DFT results

Y2ZnGa3 (#44)
functional: r2SCAN
absorption cross section per particle volume (C_abs/V) for a small sphere immersed in water, 400 to 700 nm: 16 μm²/μm³
absorption cross section per particle volume (C_abs/V) for a small sphere immersed in water, 700 to 1350 nm: 6.7 μm²/μm³

MgBeS2 (#8), electrons as charge carriers
functional: HSE06+SOC
highest power factor normalised by the relaxation time at 300 K: 9.4 ×10¹⁰ W/(m K² s)
highest power factor normalised by the relaxation time at 600 K: 25 ×10¹⁰ W/(m K² s)
highest power factor normalised by the relaxation time at 900 K: 42 ×10¹⁰ W/(m K² s)

GaV4S8 (F-43m)
functional: r2SCAN
g(EF): 0.21 per eV per atom

Sc2Ir2O7 (#227)
functional: r2SCAN
cell volume per atom: 10.9 Å³ per atom

Cu8Si (#225)
functional: r2SCAN
cell volume per atom: 11.6 Å³ per atom

Sc3O4 (#15)
functional: r2SCAN
ΔEf: -3.59 eV/atom

rhombohedral BaTiO3
functional: r2SCAN
rigidity modulus: 51.6 GPa
elastic modulus: 135 GPa
Poisson ratio (ν): 0.30
theoretical density: 5.94 g/cm³
bulk modulus of elasticity: 114 GPa
universal anisotropy: 8.8
lab value: bulk modulus 124 GPa (rhombohedral perovskite, 175 K, high-pressure neutron powder diffraction); BaTiO3 (P4mm): Young's modulus 110 GPa (ceramic, poled), Poisson's ratio 0.3 (ceramic, poled, 5.55 g/cm3), density 6.017 g/cm³; BaTiO3 (tetragonal, P4mm): shear modulus 67 GPa (polycrystal, 293 K, isotropic average from single-crystal data)

Fm-3m RbCl(100) on I4/mmm Na4OI2(001)
functional: r²SCAN+rVV10
work of separation W_sep: 0.287 J m-2
shortest interatomic distance across the interface: 3.21 Å
dipole-induced potential shift at the interface: -0.854 eV

BaAl2S4 (#97)
functional: HSE06
frequency of the lowest Γ-point optical mode (negative values denote imaginary frequencies): 47.79 cm^-1

HgGaBr4 (#2), at 4.5 GPa
functional: evGW0@PBEsol
calculated lowest direct band-gap energy E_dir: 4.024 eV

Ba2LaBiO6 (#148)
functional: MACE-MPA-0 (machine-learned potential)
remark: doubtful: the cell is unstable against strain in DFT
elastic constant C44: 38.41 GPa
Poisson's ratio from the Hill-averaged bulk and shear moduli: 0.331
longitudinal sound speed in the polycrystalline material: 4.796 km/s
isotropic aggregate VS: 2.409 km/s
ΘD (elastic): 309.2 K

TmMoO4F (#14)
functional: r²SCAN shifted to the HSE06 gap
remark: 4f levels left out
direct optical absorption onset E_onset at 1 μm⁻¹: 5.36 eV
calculated offset of the absorption onset above the band gap: 0.13 eV
direct optical absorption onset E_onset at 10 μm⁻¹: 5.42 eV
direct absorption coefficient at 589 nm: 0.00 per μm
ideal solar conversion efficiency of a 0.5 micron thick PV cell without phonon-assisted absorption: 0.0 %

K3B6O10Cl (R3m)
functional: r2SCAN
Cl NQCC (absolute value): 2.69 MHz
Cl NQR frequency ν_NQR (highest line): 1.34 MHz

TiV3(PO4)6 (R3)
functional: HSE06
size of the largest magnetic moment inside any vanadium atomic sphere: 0.80 Bohr magnetons

amorphous 94SiO2–6MgO (mol%)
functional: r²SCAN+rVV10
remark: a learned potential made the glass
mass per unit volume: 2.19 g/cm³

AgCuHgSiSe4 (#82)
functional: GW (G0W0 from HSE06)
Z_VBM: 0.75
QP renormalization factor Z_CBM: 0.79

orthorhombic HgO, uniaxial strain ∥ [100]: +1.5%
functional: r²SCAN+D3(BJ)
cell volume per atom: 16.2 Å³ per atom
lab value: unstrained HgO (Pnma): volume 16.07 Å³/atom (diffraction)

CuAuSi (#216)
functional: r2SCAN
Re(ε) at 633 nm: -16
ε2 at 633 nm: 2.2

Mo6Cu3Zn2Al13 (011) (#47)
functional: r2SCAN
surface formation energy: 2.11 J m-2

Ag3Sn5 (#8)
functional: PET-MAD-S 1.6 (machine-learned potential)
ΔEf: 0.17 eV/atom

SrB2O4 (P63/mcm)
functional: r²SCAN+rVV10
cell volume per atom: 15.9 Å³ per atom
lab value: SrB2O4 (Pbcn): volume 12.26 Å³/atom (293 K, diffraction)

SrSn3S4 (#6)
functional: r²SCAN+rVV10
density of states effective mass for electrons: 0.53 mₑ
conduction-band effective DOS at 300 K: 9.6e+18 cm⁻³
energy difference between the first and second conduction bands: 0.82 eV
hole mass: 0.49 mₑ
valence-band density-of-states effective mass: 0.90 mₑ
effective density of states in the valence band at 300 K: 2.1e+19 cm⁻³

Rb2GeBr2I2 (#139)
functional: WC
harmonic mean of the directional hole effective masses: 0.139 mₑ
elastic constant C11: 47.37 GPa
elastic constant C12: 8.22 GPa
elastic constant C13: 6.93 GPa
elastic constant C33: 34.10 GPa

YZn12 (#139)
functional: r2SCAN
rms vibrational amplitude of yttrium in the c direction at 298 K: 0.080 Å
r.m.s. amplitude of thermal vibration of Y transverse to the c-axis at T = 298 K: 0.072 Å
rms vibrational amplitude of zinc in the c direction at 298 K: 0.116 Å
r.m.s. amplitude of thermal vibration of Zn transverse to the c-axis at T = 298 K: 0.096 Å

CsRb4CuSb2 (R-3m)
functional: r²SCAN+rVV10
cell volume per atom: 39.5 Å³ per atom

2H-WSe2 (#194)
functional: GFN1-xTB (tight binding)
remark: doubtful: it relaxed to a cell whose proportions differ from the given one's by over 8%
calculated energy gap: 1.35 eV
lab value: band gap 1.2 eV (2H)

Pb4SnS5 (#139)
functional: r²SCAN+rVV10
ΔEf: -0.62 eV/atom

skutterudite CoAs3, Sn_As
functional: HSE06
transition level ε(0/−) measured from the VBM: 0.00 eV
transition level ε(0/−) measured down from the CBM: 0.61 eV

Ba4Sr2La2Co4O15 (#9)
functional: r²SCAN+U
5p orbital population per Ba atom (occupied states): 5.9
centre of gravity of the occupied Ba 5p states with respect to the top of the valence band: -11.29 eV
5d orbital population per La atom (occupied states): 1.2
centre of gravity of the occupied La 5d states with respect to the top of the valence band: -2.67 eV
4f orbital population per La atom (occupied states): 0.2
centre of gravity of the occupied La 4f states with respect to the top of the valence band: -1.71 eV

IrBr3 (#12)
functional: r²SCAN+SOC
largest principal value of the undoped σ/τ tensor at 900 K: 0.00047 ×10¹⁸ per Ω m s
σ/τ (no doping, second principal direction, T = 900 K): 0.00035 ×10¹⁸ per Ω m s
undoped conductivity-to-relaxation-time ratio in the third most conductive principal direction at 900 K: 0.00029 ×10¹⁸ per Ω m s

Li2SrAg2Sb2 (#166)
functional: r2SCAN
NN Ag–Sb separation: 2.77 Å
NN Li–Sb separation: 2.82 Å
NN Sr–Sb separation: 3.45 Å

CdAs2O6 (#162)
functional: r2SCAN
ΔEf: -1.41 eV/atom